Simulation summary

compound	symmetry	method	density [g/cm³]	mean distance to the nearest neighbour [Å]	lattice constant a [Å]	mean distance from the Sb site to its 4 nearest neighbours [Å]	measured
TaRuSb	F-43m	r²SCAN	11.51	2.665	6.154	2.665	a = 6.135 Å (experimental value quoted from Evers et al.)